Simulation summary

ordered NiSn0.5Ge0.5 (P-6m2, no. 187)
functional: DFT (r2SCAN)
absorption cross section per unit volume of a small sphere in water from 400 to 700 nm: 17 μm²/μm³
absorption cross section per unit volume of a small sphere in water from 700 to 1350 nm: 5.8 μm²/μm³

Cd2Sn2As2BiSb (C2), +1.2% uniaxial strain along [100]
functional: hybrid DFT (HSE06)
strain energy: 0.743 meV/atom
stress along the uniaxial loading direction (positive for tension): 0.600 GPa

HfNbAl (Imma, no. 74)
functional: DFT (r2SCAN)
ε_2 at 3 eV excluding the intraband (Drude) term: 14
ε_2 at 5 eV excluding the intraband (Drude) term: 7.1

CoNi2Si6 (P-3m1)
functional: SCAN
heat of formation: -0.41 eV/atom

RbCuZrS3 (Cmcm, no. 63)
functional: DFT (r2SCAN)
E(VB) − E(VB−1): 0.29 eV

CsMn2V2O7Cl(100) (Pma2, no. 28), terminated by a half layer of Mn2Cl, with O beneath, from the bulk band edges
functional: r²SCAN+U
conduction band minimum below the vacuum level: 3.25 eV

BaMnSn2Se4 (Cmcm, no. 63)
functional: r²SCAN+rVV10
B/G: 3.12
longitudinal wave velocity: 3.52 km s⁻¹
shear sound velocity: 1.67 km s⁻¹
average speed of sound: 1.88 km s⁻¹
Debye temperature: 183 K
amorphous limit of the lattice thermal conductivity: 0.41 W/mK

ordered Ba1.5Ca0.5Si (Ibam, no. 72), barium self-interstitial, in the growth that favours it most
functional: r²SCAN with HSE06 band edges
remark: further charges may be stable
defect formation energy E^f for a mid-gap Fermi level: 0.66 eV

Zr6Ga2CN (Amm2, no. 38), 2 + 2 superlattice
functional: DFT (r2SCAN)
mean C–neighbor distance (6 nearest neighbors): 2.305 Å

SbP2 (C2/m, no. 12)
functional: r²SCAN+rVV10
NN P–P separation: 2.20 Å
minimum antimony–phosphorus bond distance d_min: 2.59 Å

simple cubic arsenic
functional: r²SCAN+D3(BJ)
V/N: 19.3 Å3/atom
measured: As (R-3m): volume 21.53 Å³/atom (diffraction)

CaY2ScSe4 (P2/m, no. 10)
functional: DFT (r2SCAN)
ρ × λ (worst axis): 18.1 ×10⁻¹⁶ Ω m²

Y3Sc3B2N8 (R3m, no. 160)
functional: hybrid DFT (HSE06)
heat of formation: -0.87 eV/atom

YRhSi(001) (Pnma, no. 62), Y-terminated, with Si beneath
functional: DFT (r2SCAN)
work function: 2.62 eV

FePd8Au3 (P-1)
functional: DFT (r2SCAN)
theoretical band gap: 0.00 eV

quadruple perovskite AgCu3V4O12
functional: hybrid DFT (HSE06)
theoretical band gap: 0.92 eV

ZnAl2SeS3 (P1, no. 1), mobile electrons
functional: HSE06 + spin-orbit coupling
thermopower S with 1e+18 carriers/cm³ at 600 K: -510 μV K⁻¹
thermopower S with 1e+19 carriers/cm³ at 600 K: -320 μV K⁻¹
thermopower S with 1e+20 carriers/cm³ at 600 K: -170 μV K⁻¹
thermopower S with 1e+21 carriers/cm³ at 600 K: -66 μV K⁻¹

CaNb3O8 (Cm, no. 8)
functional: DFT (r2SCAN)
F_vib(50 K): 65 meV/atom
F_vib(100 K): 63 meV/atom
F_vib(200 K): 54 meV/atom
F_vib(298 K): 37 meV/atom
F_vib(600 K): -50 meV/atom
F_vib(1000 K): -222 meV/atom

RhTaO4(101) (I4_1md, no. 109), terminated by a half layer of Rh, with O beneath, from the bulk band edges
functional: DFT (r2SCAN)
surface ionization energy: 5.76 eV

BaGaAlS4 (P4/nbm)
functional: DFT (PBEsol)
directionally averaged long-wavelength refractive index: 2.223
linear birefringence (e-ray index minus o-ray index): 0.152

Ba2SiSe4 (P2_1/m, no. 11), silicon self-interstitial
functional: r²SCAN+rVV10 with HSE06 band edges
E_ZPL (hole capture, initial charge +1): 1.65 eV
d_FC (hole capture, initial charge state +1): 0.95 eV
average vibrational quantum for hole capture by a center of charge +1: 14 meV
classical hole capture barrier from the configuration coordinate diagram (initial charge +1): 0.13 eV
emission peak energy for radiative hole capture in charge state +1: 0.70 eV
emission linewidth at room temperature for hole capture by the +1 charge state: 0.53 eV

ordered Si1.5Ge0.5C (Cmc2_1, no. 36), +0.5% uniaxial strain along [100]
functional: HSEsol
theoretical band gap: 1.74 eV

rhombohedral indium fluoride (11-20)/chalcopyrite silver aluminum telluride (101) interface, fit 2
functional: r²SCAN+rVV10 with HSE06 band edges
valence band offset ΔE_v (positive if lower in AgAlTe2): -4.77 eV
conduction band offset ΔE_c (positive if lower in AgAlTe2): -0.289 eV

C15 TaCo2 (Fd-3m)
functional: OFR2
heat of formation: -0.22 eV/atom